Computed values

At the r2SCAN meta-GGA level, Ga3ZnBa2Ge4 [#115] shows a DOS(E_F) of 0.22 per eV per atom.

According to HSE06+SOC, positive charge carriers (holes) in ZnBeGe2As4 [#121] has a Seebeck coefficient at 300 K and a carrier concentration of 1e+18 cm⁻³ of 351 μV/K, a Seebeck coefficient at 300 K and a carrier concentration of 1e+19 cm⁻³ of 192 μV/K, a Seebeck coefficient at 300 K and a carrier concentration of 1e+20 cm⁻³ of 98 μV/K and a Seebeck coefficient at 300 K and a carrier concentration of 1e+21 cm⁻³ of 35 μV/K.

According to r2SCAN meta-GGA, anti-ThCr2Si2-type BiHo2O2 has an ε″ (interband, 0.5 eV) of 12, an ε″ (interband, 0.75 eV) of 2.5, an ε″ (interband, 1 eV) of 0.96, an ε″ (interband, 1.25 eV) of 0.45, an ε″ (interband, 1.5 eV) of 0.24 and an ε″ (interband, 2 eV) of 0.15.

At the PET-MAD-S 1.6 (machine-learned potential) level, BaCa [P63/mmc] shows an E_form of 0.06 eV/atom.

According to r2SCAN with HSE06 band edges, an O-site vacancy (VO) in monoclinic NbAlO4 (site 4i at 0.37 0 0.81) has a no. of unpaired electrons for defect charge +2 of 0.00 and a no. of unpaired electrons for defect charge +1 of 1.

At the DFT (PBEsol) level, PtY2P [#38] shows a frequency of the lowest Γ-point optical mode (negative values denote imaginary frequencies) of 107.6 cm⁻¹, an electron-phonon coupling constant λ of 0.328 and an electronic MFP λ_e (T = 300 K) of 6.950 nm.

According to r2SCAN meta-GGA, Zr2HfC2 [#71] has a ħω_p of 4.06 eV, a √⟨v_F²⟩ of 4.70 ×10⁵ m/s, a ρλ of 15.4 ×10⁻¹⁶ Ω m², a lowest plasma frequency ω_p of 3.07 eV, a Drude plasma energy (maximum over directions) of 4.68 eV and a product of bulk resistivity and mean free path (ρ_0λ) along the optimal axis of 12.7 ×10⁻¹⁶ Ω m².

According to PET-OMat-S (machine-learned potential), NaK2N9 [#12] has a V/N of 19.1 Å³/atom.

At the HSEsol level, Hf2S2TeSe [Pmc21] shows a calculated band gap of 0.26 eV.

At the r2SCAN+rVV10 level, GeH2I2 [#12] shows an occupied I 5p band centre relative to the VBM of -1.95 eV.

According to r2SCAN meta-GGA, AgYSrSe3 [#63] has a unit-cell parameter a of 4.183 Å, a cell length b of 13.82 Å, a cell length c of 10.71 Å, a crystal density of 5.594 g cm⁻³, a mean nearest-neighbor separation of 2.743 Å and a minimum first-shell coordination distance d_min of Y of 2.912 Å.

According to r2SCAN meta-GGA, Ti4ScS8 [#166] has an elastic shear modulus of 49.3 GPa, an elastic modulus (E) of 120 GPa, a Poisson's ratio ν of 0.21, a crystal density of 3.32 g cm⁻³, a bulk modulus (K) of 67.8 GPa and a universal anisotropy index A^U of 0.52.

According to r2SCAN+U, FeCeF6 [#225] has an E_form of -3.48 eV/atom.

At the r2SCAN meta-GGA level, IrGdGe [#62] shows a mean energy for a set of vacant lattice sites of 1.75 eV.

At the r2SCAN meta-GGA level, Ni3Mn [#194] shows a V/N of 11.3 Å³/atom. When Ni3Mn (Pm-3m) is measured, the volume is 11.60 Å³/atom (diffraction).

According to HSE06 hybrid DFT, CsBaFe2Cl8 [C2/m] has a calculated bandgap E_g for a single spin orientation of 5.89 eV.

At the r2SCAN+rVV10 level, CaCN2 [#166] shows a calculated E_g^dir of 4.76 eV.

According to MS2, Rh [Fm-3m] has an elastic stiffness coefficient c33 of 474 GPa, an elastic stiffness coefficient c44 of 210 GPa and an elastic stiffness coefficient c66 of 210 GPa. Measurements on Rh (Fm-3m) find a C44 of 184 GPa (single crystal).

According to PET-OMat-S (machine-learned potential), ScZnInO4 [Imma] has a frequency of the lowest Γ-point optical mode (negative values denote imaginary frequencies) of 80.10 cm⁻¹, an average κ_L at 300 K of 11.05 W m⁻¹ K⁻¹ and a directionally averaged lattice thermal conductivity at 300 K without isotope scattering of 11.13 W m⁻¹ K⁻¹.

At the r2SCAN meta-GGA level, RuV3 [#71] shows a L* of 82, an a* (CIELAB colour) of 1, a CIELAB b* of 1 and a C* value in CIELAB color space of 2.

According to LAK, the (101) surface of AgBiF4 [P4/mmm] (13.0 Å film) has a calculated lowest direct bandgap of 2.612 eV.

According to HSE06 hybrid DFT, TiTl2LiBr6 [#12] has a largest absolute integrated magnetization in any Ti atomic sphere of 0.86 Bohr magnetons.

According to r2SCAN meta-GGA, SrMg11Ni [C2/m] has a resistivity–mean free path product along the worst axis of 15.8 ×10⁻¹⁶ Ω m².

According to r2SCAN with HSE06 band edges, an O-site vacancy (VO) in BaCsB3O6 [#150] (site 6g at 0.09 0.5 0.7) (remark: further charges may be stable) has a zero-phonon transition energy for hole capture by the q = +1 defect of 2.85 eV, a d_FC (hole capture, initial charge state +1) of 2.25 eV, a mean phonon energy E_ph for capture of a hole by the +1 charge state of 90 meV and a classical nonradiative hole-trapping barrier (defect charge +1 before capture) of 0.04 eV.